Computed values

EuRhH₃ [Pm3̄m] by r2SCAN → calculated band gap 0.00 eV
InGaO₃ [Cm], uniaxially strained by +3% along [001] by MACE-MPA-0 (machine-learned potential) → E(ε) − E(0) 3.529 meV atom⁻¹, uniaxial normal stress (compression negative) 3.263 GPa
KPtP [P6₃/mmc] by r2SCAN → magnetic moment per atom 0.00 μB/atom
V₆ReGa [Pm3̄] by r2SCAN → r2SCAN electron-phonon resistivity at 300 K in the lowest-resistivity direction 47.19 μΩ·cm
hcp Ca [P63/mmc], started as Cmcm by r2SCAN → density of electronic states g(E) within roughly 0.2 eV on either side of the Fermi level 1.169 states/eV per atom, average electron speed at the Fermi level 4.219 10⁵ m/s, direction-averaged ω_p 3.822 eV, in-plane Drude plasma frequency 3.576 eV, Drude plasma energy ħω_p along the c axis 4.273 eV, orientationally averaged ρλ figure of merit 16.73 10⁻¹⁶ Ω m²
PbHgSe₂ [P3m1] by HSE06@PBE → calculated minimum direct energy gap 1.368 eV
HoGa₂ [P6/mmm] by r2SCAN → ΔE_f -0.75 eV/atom
purple plague (AuAl₂) [Fm3̄m] by PBE → ΔE_f -0.43 eV/atom [lab value: formation enthalpy = -30.2 kcal/mol (298 K)]
KLiCuF₅ [Amm2] by HSE06 → magnetic moment per atom 0.00 μB/atom
ZnTe [F4̄3m] by r2SCAN → volumetric mass density 5.60 g/cm^3, energy above the lowest-energy combination of other phases -402 meV atom⁻¹, cohesive energy per atom 2.44 eV/atom [lab value: density = 5.7 g/cm³ (300 K), cohesive energy = 2.28 eV per atom]
BiInS₃ [Pnma] by the RPA on formation and cohesion (on PBEsol's orbitals) → formation energy in the random phase approximation -0.57 eV/atom, cohesive energy E_coh from ACFDT-RPA 3.15 eV/atom
BaZrO₃ [Imma] by HSE06 → calculated smallest valence-to-conduction band separation at the same k-point 4.70 eV [lab value: BaZrO3 (cubic perovskite, Pm-3m): smallest direct gap = 5.3 eV (Γ-Γ)]
CdGeN₂ [I4̄2d] by PBEsol → calculated smallest valence-to-conduction band separation at the same k-point 0.82 eV
KHfF₅ [Cmce] by r2SCAN → ΔE_f -3.85 eV/atom
Bh CoPt [P-6m2] by PBEsol → magnetic moment per atom 1.10 μB/atom [lab value: CoPt (tetragonal, P4/mmm): saturation moment per atom = 1.18 μB (low temperature)]
Si₂AsPH₂ [Pm] by r2SCAN → ΔE_f -0.08 eV/atom
tetragonal PbTiO3 [P4mm], -2.4% biaxial strain in the (001) plane by PBEsol → a-axis length 3.768 angstrom, volumetric mass density 7.694 g/cm^3, nearest-neighbor distance averaged over all atoms 1.973 angstrom, longest Ti–neighbour distance in the first coordination sphere 1.951 angstrom, out-of-plane strain ε_⊥ for the (001) orientation 8.043 % [lab value: unstrained PbTiO3 (tetragonal, P4mm): density = 7.94 g/cm³ (calculated from crystal structure); unstrained PbTiO3 (P4mm): a = 3.895, c = 4.171 Å (90 K, diffraction)]
Pb2HgO2Cl2 [C2/m], (001) surface by optB86b-vdW → surface ionization potential 6.11 eV
Mg(BH₄)₂ [P3̄m1] by vdW-DF-cx → exfoliation energy 9.4 meV Å⁻²
zinc-blende ZnS, biaxial ε_∥ = -1%, (001) plane by PBEsol+D3 → E(ε) − E(0) 1.241 meV atom⁻¹, mean biaxial stress (tension positive) -0.963 GPa
LiAsTeS [Pmc2₁] by r2SCAN+D4 → volumetric mass density 4.16 g/cm^3
PbSO₃ [Pnma] by r2SCAN+rVV10 → magnetic moment per atom 0.00 μB/atom
Cu₃La₂AlO₆ [C2/m] by PBE+U (remark: doubtful: the cell and its end members may not have kept one structure) → energy of mixing ΔE_mix (reference states: CuAlO₂ and CuLaO₂, both in space group R3̄m) 118.3 meV atom⁻¹
ZnSe–50% ZnTe solid solution with 10^18 cm⁻³ P doping, grown at 600 °C (anion share 0.5) by r2SCAN → log₁₀(p/cm⁻³) 17.66, acceptor level E_A 0.0924 eV, solid solubility as log10(atoms/cm³) 18.44, dopant chemical potential relative to saturation -0.143 eV
BeAl₂O₄ [Fd3̄m], compare: structure by PBEsol → GGA-PBEsol atomic volume 8.17 Å3/atom, formation energy calculated with the PBEsol functional -2.980 eV/atom [lab value: BeAl2O4 (Pnma): volume = 8.14 Å³/atom (diffraction), formation enthalpy = -2301 kJ/mol (298 K, Kubaschewski's thermochemical tables)]
NaCaTi₂VSiO₁₀ [C2] by r2SCAN → volumetric mass density 3.46 g/cm^3, cohesive energy per atom 6.21 eV/atom
MoTe₂, free-standing 2D crystal, double layer, 180° relative rotation, Te facing a hollow of the other layer by rev-vdW-DF2 (remark: doubtful) → interlayer binding energy of the bilayer 0.312 J/m^2
bimetallic Pt-on-Ir(111) system at an imposed strain ε = +2% by PBE → d-band center relative to the Fermi level -2.58 eV, lowest exchange energy E_ex with the second layer 0.51 eV, offset of OH above the linear scaling relation 0.11 eV, η_ORR 0.711 V, overpotential η of hydrogen evolution 0.18 V
RhIrAl2 [P4/mmm] by r2SCAN → lowest optical phonon frequency at Γ (imaginary shown as negative) 126.3 cm^-1, 300 K lattice-scattering resistivity in the basal plane 5.442 μΩ·cm, c-axis resistivity due to electron-phonon scattering at 300 K 5.741 μΩ·cm, e-ph coupling constant 0.169, conduction-electron mean free path at 300 K 59.83 nm
YAgS2 [P-3m1] by r2SCAN+rVV10 → volumetric mass density 5.10 g/cm^3, energy above the lowest-energy combination of other phases 40 meV atom⁻¹, cohesive energy per atom 4.95 eV/atom
BaAgPS₄ [I4̄] by r2SCAN → V/N 25.2 Å3/atom
pyrite-type RhS₂ by SCAN → calculated band gap 0.00 eV